Simulation summary

Mg3SbN (Pm-3m) | r2SCAN | static permittivity 25.4
PtErSi(201) (Pnma, no. 62) | r2SCAN | work function 3.64 eV
rock-salt zirconium nitride (Fm3̄m, no. 225), -3% biaxial strain parallel to (001) | PBEsol | volume 11.2 Å³/atom; vs experiment: unstrained ZrN (Fm-3m): volume 11.99 Å³/atom (diffraction)
potassium magnesium chloride (KMgCl₃) (Pnma, no. 62) | r2SCAN+rVV10 | net moment 0.00 μB/atom
calcium magnesium nitride (CaMg₂N₂) (P3̄m1, no. 164) | PBEsol (remark: without LO-TO splitting) | top optical phonon 496 cm-1
yttrium monochloride (YCl) (R3̄m, no. 166) | r2SCAN+rVV10 | volume 27.6 Å³/atom
Ta₂HfC₂ (R3̄m, no. 166) | r2SCAN | volume 13.3 Å³/atom
Li2CuTaS4 (P-42m) | HSE06 | theoretical band gap 3.36 eV
ZrMgS₂ (P6₃/mmc, no. 194), NSP calculation | r2SCAN | density 4.25 g/cm³ | cohesive energy 4.99 eV/atom
Au₃Cd (Pm3̄m, no. 221) | PET-OMAD-S (machine-learned potential) | shear modulus (Hill average) 18.78 GPa | Young's modulus (Hill average) 53.77 GPa | elastic constant C11 152.0 GPa | elastic constant C12 120.8 GPa | elastic constant C44 21.26 GPa | Poisson's ratio (Hill average) 0.432
antifluorite potassium selenide | HSE06 | theoretical smallest direct gap 3.267 eV
SrPt3Be2 (P6/mmm) | r2SCAN | phonon-limited resistivity at 300 K 8.5 μΩ cm
Pb4SnTe5 (C2/m) | GFN1-xTB (tight binding) | lowest optical phonon at the zone centre (negative if imaginary) 46.90 cm⁻¹
WAlO₄F (C2/c, no. 15) | HSE06 | theoretical least direct gap 6.17 eV
CuTh2Te6 (Pm) | r2SCAN+rVV10 | shear modulus 27 GPa | Young's modulus 70 GPa
CuScGe (P6₃mc, no. 186) | r2SCAN | net moment 0.00 μB/atom
NaGe₂H₃O (P3̄m1, no. 164) | an optimally tuned hybrid (PBE-based) | tuned share of exact exchange at short range 46.6 % | spread of the Wannier function that it's tuned on 0.93 Å²
TlClO₂ (Cmcm, no. 63) | DD-r2SCANH with spin-orbit coupling | excess of the least direct gap over the band gap by DD-r2SCANH 0.86 eV
IrSb (P6₃/mmc, no. 194) | PBE | volume 20.0 Å³/atom
2H beta-gallium selenide, two-dimensional crystal, 2 monolayers | PET-MAD-S 1.6+D3(BJ) (machine-learned potential) | cleavage energy 0.31 J/m2
VMn₂Se₃ (R3m, no. 160), double counting: following, kelvin: 600 | PBEsol+DMFT at 600 K, paramagnetic | gap of the paramagnet by DMFT 1.2 eV | paramagnet's largest lasting local moment along one axis by DMFT 4.8 μB | largest instantaneous local moment along one axis by DMFT 4.81 μB
tetragonal iron(II) telluride (P4/nmm, no. 129), two-dimensional crystal, 3 monolayers | PBE+D3(BJ) | cleavage energy 0.62 J/m2
Sc₄N₃H (R3̄m, no. 166) | r2SCAN (remark: the magnetic order is undecided) | largest atomic moment 0.20 μB | magnetisation 0.00 T | size of the spin polarisation at Fermi level 0.0 % | lead of parallel spins over the best other order -2.8 meV per magnetic atom
cubic sodium selenoantimonate (I4̄3m, no. 217) | r2SCAN | energy of formation -0.88 eV/atom